Experimentally, CdO (Fm-3m) has a volume of 12.94 Å³/atom (diffraction). When wurtzite cadmium oxide is calculated with DFT-LDA, the volume is 15 Å³ per atom.

In experiments on Ni3V2O8 (Cmce), the volume is 10.74 Å³/atom (diffraction). When Ni3V2O8 in Cmce is calculated with HSE06 hybrid DFT, the volume is 11 Å³ per atom.

When Mn5Si2Al in I4/mmm is calculated with HSE03 (remark: doubtful: it relaxed to a cell whose proportions differ from the given one's by over 8%), the volume is 15 Å³ per atom.

In experiments on BaMnSb2 (I4/mmm), the volume is 31.22 Å³/atom (diffraction). We ran r2SCAN meta-GGA on BaMnSb2 in P4/nmm and found that its volume is 31 Å³ per atom.

We ran PET-OMat-S (machine-learned potential) on Ba2ZnHgO4 in P2/m and found that its volume is 24 Å³ per atom.

When Tl2Cd27Be6S35 in P1 is calculated with r2SCANh, the volume is 23 Å³ per atom.

Experiment gives CuSbS2 (Pnma) a volume of 20.70 Å³/atom (diffraction). We ran r2SCAN meta-GGA on chalcostibite CuSbS2 in Pnma and found that its volume is 21 Å³ per atom.

When Pb2RuTaO6 in P4/mmm (at 5 GPa) is calculated with r2SCAN meta-GGA, the volume is 13 Å³ per atom.

We ran r2SCAN+rVV10 on KIn2Sn2Br7 in Imm2 and found that its volume is 37 Å³ per atom.

When ScHf2VC4 in P2/m ((010)-plane biaxial strain: -3%) is calculated with SevenNet-0 (machine-learned potential), the volume is 11 Å³ per atom.

When RhCo3Ag3Cu in P-4m2 ((110)-plane biaxial strain: -0.75%) is calculated with DFT (PBEsol), the volume is 13 Å³ per atom.

We ran MACE-MPA-0+D3(BJ) (machine-learned potential) on Sb4O2S2TeSe in P-1 (P-1 site ordering, fraction of unlike pairs = 67%) and found that its volume is 23 Å³ per atom.

We ran r2SCAN meta-GGA on BaNiCu2 in R3m ((0001)-plane biaxial strain: +1%) and found that its volume is 21 Å³ per atom.

When Ca6Ag2Ga in Fmmm is calculated with r2SCAN meta-GGA, the volume is 31 Å³ per atom.

We ran HSE06 hybrid DFT on ordered Ba2Al0.5Ga0.5Te4 in Pm and found that its volume is 37 Å³ per atom.

We ran SevenNet-l3i5 (machine-learned potential) on AuCuFe2O4 in P-6m2 and found that its volume is 12 Å³ per atom.

When Ho2ZrRu2Si3 in Cmcm is calculated with r2SCAN meta-GGA, the volume is 18 Å³ per atom.

Experiment gives Ca (Fm-3m) a volume of 43.93 Å³/atom (298 K, diffraction). We ran DFT-LDA on fcc calcium and found that its volume is 38 Å³ per atom.

When a chemically disordered alloy of Co2MnGe0.25Ga0.75 in Fm-3m is calculated with r2SCAN meta-GGA, the volume is 11 Å³ per atom.

We ran MACE-MPA-0 (machine-learned potential) on Hf11Ru in Immm ((010)-plane biaxial strain: -2.4%) and found that its volume is 21 Å³ per atom.

When Ba2InSbP in P21/m is calculated with r2SCAN+rVV10, the volume is 36 Å³ per atom.

We ran DFT (PBEsol) on TiAlBr6 in R-3 and found that its volume is 25 Å³ per atom.

When LaMnRuGe2 in I-4m2 is calculated with r2SCAN meta-GGA, the volume is 19 Å³ per atom.

We ran r2SCAN+rVV10 on HgTcBr4 in P-1 and found that its volume is 30 Å³ per atom.